With DFT (r2SCAN), we obtain for Ca4N2Se (Cmcm) a VB1–VB2 splitting of 0.00 eV.
Calculations on a dilute Si impurity in BiTi8O7 (Cmmm) with DFT (r2SCAN) (remark: it replaces Bi) yield a solution energy E_sol at solute saturation of 0.72 eV and a relaxation volume ΔV_rel of -8.6 Å³ per solute atom.
Calculations on the Al(100)/TlInTe2(100) interface, fit 3 with r²SCAN+rVV10 yield a shortest interatomic distance across the interface of 2.79 Å and an interface dipole (ID) of -0.375 eV.
With r²SCAN+rVV10, we obtain for C12H16Te2 (P2_1) an avg. Bader vol. (C) of 11.1 Å^3, an avg. Bader vol. (H) of 6.6 Å^3 and an avg. Bader vol. (Te) of 34.3 Å^3.
Calculations on C6H4Cl2 (P2_1/c) with r²SCAN+rVV10 yield a band gap pressure coefficient of -115 meV/GPa, a calculated dE_g/d ln V of 1.25 eV, a calculated hydrostatic deformation potential of the lowest direct gap (dE/d ln V) of 0.23 eV and a K of 10.8 GPa.
Calculations on alpha-silver(II) fluoride with r²SCAN and HSE06 yield a static dielectric constant ε_0 of 7.6.
With DFT (r2SCAN), we obtain for KAuCdS2 (P2/c) (on the lattice of KAuCdSe2) a Debye temperature from elastic constants of 130.3 K.
Calculations on Sr2CeBiO6 (P21/c) with DFT (r2SCAN) yield an electron occupation of the 5d subshell per cerium atom of 1.5, a DOS-weighted average of E − E_F over occupied Ce 5d states of -3.87 eV, an electron occupation of the 4f subshell per cerium atom of 0.9, a DOS-weighted average of E − E_F over occupied Ce 4f states of -2.43 eV, an electron occupation of the 6s subshell per bismuth atom of 1.5 and a DOS-weighted average of E − E_F over occupied Bi 6s states of -9.11 eV.
Calculations on SbCl4F (I4/m) with G0W0@r²SCAN (with r²SCAN's spin-orbit coupling added) yield a calculated minimum direct band gap (G0W0+SOC) of 4.21 eV and a smallest vertical gap minus band gap by single-shot GW including spin-orbit effects of 0.20 eV.
With hybrid DFT (HSE06), we obtain for N(i) in a-InGaZnO4 (mean value for the sites sampled) (remark: this method missed its lab check; a learned potential made the glass; only 1 of 6 sites gave a value) a vertical CTL (+1 → 0) vs. VBM of 3.13 eV, a vertical transition level (+1 → 0), depth below the conduction band minimum of -0.36 eV, a vertical CTL (0 → -1) vs. VBM of 3.75 eV and a vertical transition level (0 → -1), depth below the conduction band minimum of -1.13 eV.
Calculations on Mg2O(CN2) (P-3m1) with r²SCAN+rVV10 yield a calculated minimum direct band gap of 3.50 eV.
Calculations on Bi(Sb) in BiSbTe3 (R3m) (Δμ at the growth limit of lowest defect ΔH_f) with r²SCAN+rVV10 with HSE06 band edges yield a formation energy at the VBM for charge state 0 of -0.02 eV.
Calculations on fluorite CdF2 (Fm-3m) (-0.75% uniaxial strain along [111]) with evGW@r²SCAN yield a calculated minimum direct band gap of 7.677 eV. Experimentally, unstrained CdF2 (Fm-3m) has a smallest direct gap of 8.4 eV.
Calculations on RuNiAl2 (P4/mmm) with DFT (PBEsol) yield a ΔH_f of -0.69 eV per atom.
Calculations on MgHgI2 (R-3m) with r²SCAN+rVV10 yield an avg. Bader vol. (Mg) of 6.4 Å^3, an avg. Bader vol. (Hg) of 50.8 Å^3 and an avg. Bader vol. (I) of 48.4 Å^3.
With r²SCAN+rVV10, we obtain for the (21-31) facet of La2Pd12P7 (P-6) an E_surf of 1.29 J/m^2.